{"compound": "BaSi₄O₉", "space_group": "P-6c2, hexagonal", "system": "P on the Si site (PSi), 6k site at (0.45, 0.03, 0.25)", "method": "hybrid DFT (HSE06)", "(+/-) CTL above the VBM [eV]": 4.83, "(+/-) CTL below the CBM [eV]": 1.35}
{"compound": "Ba2La3Si3O12F", "space_group": "P63/m", "method": "DFT (r2SCAN)", "volume [Å3/atom]": 15.1}
{"compound": "K₃Cu₈Se₆", "space_group": "C2/m, monoclinic", "method": "DFT (r2SCAN)", "resistivity–mean free path product along the worst axis [×10⁻¹⁶ Ω m²]": 393}
{"compound": "Sc₃Ru₂Sn", "space_group": "P4/mmm, tetragonal", "method": "DFT (r2SCAN)", "absorption cross section per unit volume of a small sphere in water from 400 to 700 nm [μm²/μm³]": 13, "absorption cross section per unit volume of a small sphere in water from 700 to 1350 nm [μm²/μm³]": 4.0}
{"compound": "LiPrO₂", "space_group": "P2₁/c, monoclinic", "system": "vacant Li site (VLi)", "method": "r²SCAN with HSE06 band edges", "remark": "further charges may be stable", "unpaired-electron count n_unp at a net charge of 0": 1, "unpaired-electron count n_unp at a net charge of -1": 0.00}
{"compound": "CaTi₂O₄", "space_group": "Cmcm, orthorhombic", "system": "Hf on the Ca site (HfCa), 1 in every 6 substituted", "method": "hybrid DFT (HSE06)", "D(E) averaged from about 0.4 eV below to about 0.4 eV above EF [states/eV per atom]": 0.130}
{"compound": "Na₃TiP₃O₉N", "space_group": "P1, triclinic", "method": "hybrid DFT (HSE06)", "theoretical band-gap energy [eV]": 3.10}
{"compound": "Zn₂Sb(BO₃)₃", "space_group": "P-3c1, trigonal", "method": "r²SCAN+rVV10, averaged at 300 K", "average hole effective mass [mₑ]": 2.24}
{"compound": "MgRh2Ga", "space_group": "P4/mmm", "method": "DFT (r2SCAN)", "4d orbital population per Rh atom (occupied states)": 8.6, "occupied Rh 4d band centre relative to EF [eV]": -2.25, "4s orbital population per Ga atom (occupied states)": 1.1, "occupied Ga 4s band centre relative to EF [eV]": -7.25, "4p orbital population per Ga atom (occupied states)": 2.2, "occupied Ga 4p band centre relative to EF [eV]": -3.82}
{"compound": "Tl₃PS₄", "space_group": "Pnma, orthorhombic", "method": "r²SCAN+rVV10", "6s orbital population per Tl atom (occupied states)": 1.9, "centroid of the occupied Tl 6s PDOS (E_VBM = 0) [eV]": -4.03, "6p orbital population per Tl atom (occupied states)": 0.9, "3p orbital population per P atom (occupied states)": 2.8, "3p orbital population per S atom (occupied states)": 4.5, "centroid of the occupied S 3p PDOS (E_VBM = 0) [eV]": -2.40}
{"compound": "La3Rh9B2As", "space_group": "P-3m1", "method": "DFT (r2SCAN)", "La-5d N(EF) per eV per La atom": 0.047, "La-4f N(EF) per eV per La atom": 0.007, "Rh-4d N(EF) per eV per Rh atom": 0.61, "B-2p N(EF) per eV per B atom": 0.022, "As-4s N(EF) per eV per As atom": 0.002, "As-4p N(EF) per eV per As atom": 0.027}
{"compound": "MgP4", "space_group": "P21/c", "method": "GW (G0W0@r²SCAN)", "theoretical smallest valence-to-conduction band separation at the same k-point [eV]": 1.51, "spectral weight of the quasiparticle peak at the VBM": 0.76, "quasiparticle renormalization factor Z at the CBM": 0.78}
{"compound": "Ni₅GeTe₂", "space_group": "I4/mmm, tetragonal", "method": "r²SCAN+rVV10", "Ni-3d N(EF) per eV per Ni atom": 0.53, "Ge-4s N(EF) per eV per Ge atom": 0.006, "Ge-4p N(EF) per eV per Ge atom": 0.22, "Te-5s N(EF) per eV per Te atom": 0.004, "Te-5p N(EF) per eV per Te atom": 0.42}
{"compound": "Bi₃B₅O₁₂", "space_group": "Pnma, orthorhombic", "system": "interstitial H (Hᵢ)", "method": "hybrid DFT (HSE06)", "(+/-) CTL above the VBM [eV]": 3.24, "(+/-) CTL below the CBM [eV]": 1.46}
{"compound": "Y2ScN3", "space_group": "P-3m1", "method": "DFT (r2SCAN)", "G [GPa]": 134, "Young modulus [GPa]": 322}
{"compound": "ZrIr₇", "space_group": "Fm-3m, cubic", "system": "neutral interstitial H (Hᵢ), 32 atoms per supercell", "method": "hybrid DFT (HSE06)", "D(E) averaged from about 0.4 eV below to about 0.4 eV above EF [states/eV per atom]": 0.519}
{"compound": "takedaite (Ca₃(BO₃)₂)", "experiment": "volume = 11.59 Å³/atom (diffraction)", "method": "DFT (r2SCAN)", "volume [Å3/atom]": 11.5}
{"compound": "BaFeSeO₆", "space_group": "P312, trigonal", "method": "DFT (LDA)", "total magnetic moment per atom [μB/atom]": 0.22}
{"compound": "CaNdInBr₆", "space_group": "P-31c, trigonal", "method": "hybrid DFT (HSE06)", "remark": "4f levels left out", "theoretical band-gap energy [eV]": 3.61}
{"compound": "CdCN₂", "space_group": "R-3m, rhombohedral", "system": "Ag on the Cd site (AgCd), at the chemical potentials of the host's decomposition phases", "method": "r²SCAN with HSE06 band edges", "remark": "further charges may be stable", "ΔHf (EF = E_VBM + Eg/2) [eV]": 1.71}
{"compound": "GdBiS3", "space_group": "Pnma", "method": "DFT (r2SCAN)", "compression modulus [GPa]": 45}
{"compound": "C₁₈H₁₅BrO₃", "space_group": "P2₁, monoclinic", "method": "r²SCAN+rVV10", "theoretical smallest valence-to-conduction band separation at the same k-point [eV]": 2.95}
{"compound": "PaRuV₂O₈", "space_group": "Cmmm, orthorhombic", "method": "hybrid DFT (HSE06)", "theoretical band-gap energy [eV]": 1.56}
{"compound": "Cs₅(AsO₄)F₂", "space_group": "Amm2, orthorhombic", "method": "r²SCAN + SOC", "r²SCAN energy gap with spin-orbit interaction [eV]": 4.00}
{"compound": "Y₃CoAg₂", "space_group": "P4/mmm, tetragonal", "method": "DFT-PBEsol", "D(E) averaged from about 0.2 eV below to about 0.2 eV above EF [states/eV per atom]": 0.763, "spin polarization ratio near the Fermi energy [%]": -0.56, "GH [GPa]": 31.96, "aggregate Young's modulus Y (VRH) [GPa]": 84.59, "elastic stiffness c11 [GPa]": 121.5, "elastic stiffness c12 [GPa]": 50.23}
{"compound": "BiNiPuO₆", "space_group": "P-31c, trigonal", "method": "hybrid DFT (HSE06)", "theoretical band-gap energy [eV]": 1.93}
{"compound": "ZrTiCN", "space_group": "R3m, rhombohedral", "method": "DFT (r2SCAN)", "wavelength of the reflectance dip [nm]": 600, "reflectivity at the dip [%]": 21}
{"compound": "CaPbTe2", "space_group": "P4/mmm", "method": "hybrid DFT (HSE06)", "theoretical smallest valence-to-conduction band separation at the same k-point [eV]": 1.39}
{"compound": "MgCN₂", "space_group": "I-42d, tetragonal", "system": "300 K", "method": "DFT (r2SCAN)", "50% thermal conductivity accumulation frequency [cm-1]": 72}
{"compound": "SrWO₄", "space_group": "Cmc2₁, orthorhombic", "method": "DFT (r2SCAN)", "electron effective mass for density of states calculations [mₑ]": 1.4, "conduction band effective density of states Nc at room temperature [cm⁻³]": 4.1e+19, "energy distance from the lowest conduction band to the next [eV]": 0.00, "hole effective mass mh* [mₑ]": 3.6, "valence band DOS mass [mₑ]": 12, "NV (300 K) [cm⁻³]": 1e+21}
{"compound": "NaCuF6", "space_group": "R-3m", "system": "at 1.5 GPa", "method": "AM05", "remark": "without LO-TO splitting", "highest phonon wavenumber at q = 0 (without LO–TO splitting) [cm-1]": 593}
{"compound": "MgCo₄O₈", "space_group": "C2/m, monoclinic", "method": "r²SCAN+U", "Néel temperature [K]": 62, "magnetic transition temperature from mean-field theory (MFT) [K]": 112, "asymptotic Curie temperature [K]": -54, "magnon energy bandwidth [meV]": 68, "spin-wave velocity vsw (maximum) [km/s]": 22, "magnon velocity (minimum) [km/s]": 4.1}